DFT results

crystal; symmetry; method; remark; result; observed
Nb₃CN₂; Ima2, no. 46; PBEsol+DMFT; -; Sommerfeld coefficient 3.588 mJ/(mol K²); -
Si₀.₅₀₆C₀.₄₉₄:H glass (17 at.% H, density 1.916 g/cm³); -; r²SCAN+rVV10; a learned potential made the glass; "S_vib at T = 300 K 1.202 k_B per atom; ZPE 123 meV/atom"; -
C3H5AgOS2; P21/c; r²SCAN+rVV10; -; "heat capacity at constant volume (50 K) 42 J/(mol K); heat capacity at constant volume (100 K) 79 J/(mol K); heat capacity at constant volume (200 K) 118 J/(mol K); heat capacity at constant volume (298 K) 143 J/(mol K); heat capacity at constant volume (600 K) 202 J/(mol K); heat capacity at constant volume (1000 K) 241 J/(mol K)"; -
Cu2SnS3; Cmc21; r2SCAN; -; "energy above the ground-state hull 30 meV/atom; cohesive energy 3.73 eV atom⁻¹; total density of states (TDOS) at E_F 0.003 per eV per atom; unrenormalised electronic heat capacity coefficient 0.048 mJ/(mol K²); ρ_calc 4.73 g/cc; formation energy with SOC -0.409 eV atom⁻¹"; "Cu2SnS3 (Cc): formation enthalpy = -263.8 kJ/mol (powder, measured enthalpy of 2CuS + SnS reaction); Cu2SnS3 (cubic, F-43m): density = 4.69 g/cm³ (X-ray density)"
BiAlO₃; Pmc2₁, no. 26; r2SCAN; -; "vibrational entropy at 50 K 9.5 J/(mol K); vibrational entropy at 100 K 28.0 J/(mol K); vibrational entropy at 200 K 65.5 J/(mol K); vibrational entropy at 298 K 99.0 J/(mol K); vibrational entropy at 600 K 173.0 J/(mol K); vibrational entropy at 1000 K 233.5 J/(mol K)"; -
La5Au2C2; Pbam; r2SCAN; -; "energy above the ground-state hull 0.0 meV/atom; cohesive energy 5.19 eV atom⁻¹; total density of states (TDOS) at E_F 0.72 per eV per atom; unrenormalised electronic heat capacity coefficient 15.30 mJ/(mol K²); ρ_calc 7.79 g/cc; formation energy with SOC -0.567 eV atom⁻¹"; -
La₃Ni₂Al₇; R3̄m, no. 166; r2SCAN; -; "energy above the ground-state hull 27 meV/atom; cohesive energy 4.42 eV atom⁻¹; total density of states (TDOS) at E_F 0.49 per eV per atom; unrenormalised electronic heat capacity coefficient 13.9 mJ/(mol K²); ρ_calc 5.12 g/cc"; -
ScNi₂Zn₁₀; Cmcm, no. 63; r2SCAN; -; "energy above the ground-state hull 0.0 meV/atom; cohesive energy 2.41 eV atom⁻¹; total density of states (TDOS) at E_F 0.40 per eV per atom; unrenormalised electronic heat capacity coefficient 12.2 mJ/(mol K²); ρ_calc 7.46 g/cc"; -
TaV₂Pt; P4₂/mmc, no. 131; r2SCAN; -; "energy above the ground-state hull 38 meV/atom; cohesive energy 6.19 eV atom⁻¹; total density of states (TDOS) at E_F 0.84 per eV per atom; unrenormalised electronic heat capacity coefficient 7.88 mJ/(mol K²); ρ_calc 13.04 g/cc; formation energy with SOC -0.454 eV atom⁻¹"; -
BaPdSn₃; I4mm, no. 107; r2SCAN; -; "vibrational entropy at 50 K 38.0 J/(mol K); vibrational entropy at 100 K 97.5 J/(mol K); vibrational entropy at 200 K 175.0 J/(mol K); vibrational entropy at 298 K 223.5 J/(mol K); vibrational entropy at 600 K 309.5 J/(mol K); vibrational entropy at 1000 K 373.0 J/(mol K)"; -
K2SnAsO; P21/m; r²SCAN+rVV10; -; "energy above the ground-state hull 94 meV/atom; cohesive energy 3.24 eV atom⁻¹; total density of states (TDOS) at E_F 0.08 per eV per atom; unrenormalised electronic heat capacity coefficient 0.90 mJ/(mol K²); ρ_calc 3.77 g/cc; formation energy with SOC -0.992 eV atom⁻¹"; -
SrAl₂C₂; P3̄m1, no. 164; r2SCAN; -; entropy at 298.15 K 83.85 J/(mol K); -
Hf₂Co; I4/mcm, no. 140; r2SCAN; -; "energy above the ground-state hull 63 meV/atom; cohesive energy 6.03 eV atom⁻¹; total density of states (TDOS) at E_F 0.67 per eV per atom; unrenormalised electronic heat capacity coefficient 4.74 mJ/(mol K²); ρ_calc 12.85 g/cc; formation energy with SOC -0.221 eV atom⁻¹"; -
YPd3P2; C2/m; r2SCAN; -; "energy above the ground-state hull 25 meV/atom; cohesive energy 4.82 eV atom⁻¹; total density of states (TDOS) at E_F 0.34 per eV per atom; unrenormalised electronic heat capacity coefficient 4.74 mJ/(mol K²); ρ_calc 7.92 g/cc"; -
VTiNbS₆; Cm, no. 8; PBEsol+DMFT; -; Sommerfeld coefficient 23.688 mJ/(mol K²); -
Sr₆YGa(BO₃)₆; R3̄, no. 148; r2SCAN; -; "vibrational entropy at 50 K 38 J/(mol K); vibrational entropy at 100 K 157 J/(mol K); vibrational entropy at 200 K 397 J/(mol K); vibrational entropy at 298 K 592 J/(mol K); vibrational entropy at 600 K 1027 J/(mol K); vibrational entropy at 1000 K 1398 J/(mol K)"; -